When ZrBaTe3 (Pnma, no. 62) is calculated with r2SCAN+rVV10, the volume is 33.5 Å³/atom.
When IrTe6I3 (R-3c) is calculated with r2SCAN+D4, the density is 6.35 g/cm³ and the energy above competing phases is -21 meV/atom.
We ran DFT (r2SCAN) on ZnCd2TeO6 (R3, no. 146) and found that its formation energy is -1.35 eV/atom.
We ran DFT (r2SCAN) on InCdLa6 (R32, no. 155) and found that its density is 6.76 g/cm³, its energy above competing phases is 16 meV/atom, its cohesive energy is 3.66 eV/atom and its states at Fermi level is 1.14 per eV per atom.
When RhAg3 (P-6m2, no. 187) (constrained to the Ru3Rh lattice) is calculated with DFT (PBEsol), the lowest optical phonon at the zone centre (negative if imaginary) is 86.45 cm⁻¹.
When NaLiZr2S5 (C2/m) is calculated with r2SCAN+rVV10, the energy above competing phases is 63 meV/atom.
When potassium magnesium carbonate (R-3m, no. 166) is calculated with DFT (r2SCAN), the volume is 12.0 Å³/atom.
We ran DFT (r2SCAN) on MoScC2 (P6_3/mmc, no. 194) and found that its root-mean-square Fermi velocity is 3.31 10⁵ m/s.
We ran r2SCAN+rVV10 on ScKO2 (R-3m, no. 166) and found that its asymmetry η of the gradient at K is 0.00 and its quadrupole coupling of ³⁹K is 9.28 MHz.
We ran r2SCAN+rVV10 on PbCuAsS3 (Pmn21) and found that its density-of-states mass of the electrons is 0.83 mₑ, its electron mass in the lightest direction is 0.31 mₑ, its electron mass in the heaviest direction is 1.89 mₑ, its electrons' distance to the next band at their edge is 0.19 eV, its density-of-states mass of the holes is 1.22 mₑ and its hole mass in the lightest direction is 0.42 mₑ.
We ran hybrid DFT (HSE06) on Sn2TlI5 (I4/mcm, no. 140) and found that its calculated band gap is 1.94 eV. In experiments on it, the band gap is 2.14 eV (indirect).
We ran DFT (PBE) on fcc lanthanum (Fm-3m, no. 225) and found that its density is 6.26 g/cm³, its cohesive energy is 4.23 eV/atom and its states at Fermi level is 2.15 per eV per atom. When La (Fm-3m) is measured, the density is 6.15 g/cm³ (fcc, 293 K). When La (hexagonal, P63/mmc) is measured, the cohesive energy is 4.47 eV per atom.
We ran hybrid DFT (HSE06) on HfGa2Te4 (R-3m, no. 166) and found that its calculated least direct gap is 1.29 eV.
We ran PW91 on Ag2NiSn (Pmn21) and found that its density of states within about 0.2 eV of the Fermi level is 0.443 states/eV per atom.
When CuAgLiF4 (I-4, no. 82) is calculated with DFT (r2SCAN), the formation energy is -1.94 eV/atom.
We ran SevenNet-0 (machine-learned potential) on δ-titanium mononitride (+0.5% equibiaxial strain in (110)) and found that its volume is 9.7 Å³/atom. Measurements on unstrained TiN (Fm-3m) find a volume of 9.49 Å³/atom (diffraction).